Crystal  Space group  System  experiment  Theory  Remark  Enthalpy of formation [eV atom⁻¹]
monoclinic Si₈P₇N  No. 8  -  -  HSE  -  -0.1
monoclinic sodium antimony disulfide  -  C2/c symmetry prior to optimization  -  r²SCAN  -  -0.8
Sc3Ni4As4  Immm  -  -  r²SCAN  -  -0.9
tetragonal SrCrMnP₂ (strontium chromium manganese phosphide)  No. 119  -  -  r²SCAN  -  -0.9
orthorhombic intermetallic Mo₂PtNi  No. 47  -  -  SCAN  doubtful: it includes the strain energy of another functional's geometry  -0.2
monoclinic Ba₃AcSb₃ (barium actinium antimonide)  No. 9  -  -  r2SCAN+rVV10  -  -1.4
orthorhombic intermetallic Ru₂CuAl₃  No. 65  -  -  r²SCAN  -  -0.7
orthorhombic intermetallic Sc₂ZrIr  No. 62  -  -  r²SCAN  -  -0.6
triclinic RbHgHF₆  No. 2  -  -  r²SCAN  -  -1.7
cubic intermetallic SrCaNi₄  No. 216  -  -  r²SCAN  -  0.0
CuAlSe2  P42/m  -  -  optB88-vdW  -  -0.6
K3Cu2PuCl9  C2/m  -  -  r2SCAN+rVV10  -  -1.8
tetragonal intermetallic Fe₅Al₄  No. 139  -  -  r²SCAN  -  -0.2
monoclinic KHfO₅As  No. 15  -  -  r²SCAN  -  -2.5
orthorhombic germanium(IV) sulfide  No. 43  -  GeS2 (P21/c): formation enthalpy -125 kJ/mol (at 298 K, by fluorine bomb calorimetry)  r²SCAN  doubtful: it relaxed to a cell whose proportions differ from the given one's by over 8%  -0.4
cubic intermetallic La₇Zr  No. 225  -  -  r²SCAN  -  0.1